Calculations on Cs3RbZn2Sn2 (space group Pm) with r²SCAN yield a calculated E_g (direct) of 0.76 eV and a calculated band-gap energy (incl. SOC) of 0.77 eV. Calculations on WMoSe2S2 (space group Pm) with HSE yield a calculated E_g (direct) of 1.98 eV. Experimentally, WMoSe2S2 (alloy, P63/mmc) has an optical gap of 1.74 eV (nanostructure, UV-Vis absorbance). With HSE, we obtain for silver oxalate (space group P21/c) a calculated E_g (direct) of 4.06 eV and a calculated band-gap energy (incl. SOC) of 3.99 eV. Calculations on Li2MgHfS4 (space group I-4m2) with HSE yield a calculated E_g (direct) of 1.77 eV, a calculated band-gap energy (incl. SOC) of 1.74 eV and a calculated direct band gap with SOC of 1.74 eV. Calculations on MnWO3 (space group R-3) with HSE yield a calculated E_g (direct) of 0.64 eV. Calculations on MgAl2Te4 (space group I-4) with HSE yield a calculated E_g (direct) of 2.98 eV, a calculated band-gap energy (incl. SOC) of 2.65 eV and a calculated direct band gap with SOC of 2.70 eV. Calculations on Cs2CeAcS4 (space group P2/m) with HSE yield a calculated E_g (direct) of 3.06 eV. With HSE, we obtain for CsHgRuCl6 (space group P312) a calculated E_g (direct) of 1.90 eV. Calculations on LaTaN3 (space group P1) with HSE yield a calculated E_g (direct) of 2.45 eV, a calculated band-gap energy (incl. SOC) of 2.26 eV and a calculated direct band gap with SOC of 2.38 eV. Calculations on HgAl2Br8 (space group C2/m) with HSE yield a calculated E_g (direct) of 3.18 eV, a calculated band-gap energy (incl. SOC) of 3.14 eV and a calculated direct band gap with SOC of 3.14 eV. Calculations on PaBr2Cl (space group Imm2) with HSE yield a calculated E_g (direct) of 1.40 eV. With HSE, we obtain for Rb3YU2Te6 (space group C2/m) a calculated E_g (direct) of 1.31 eV.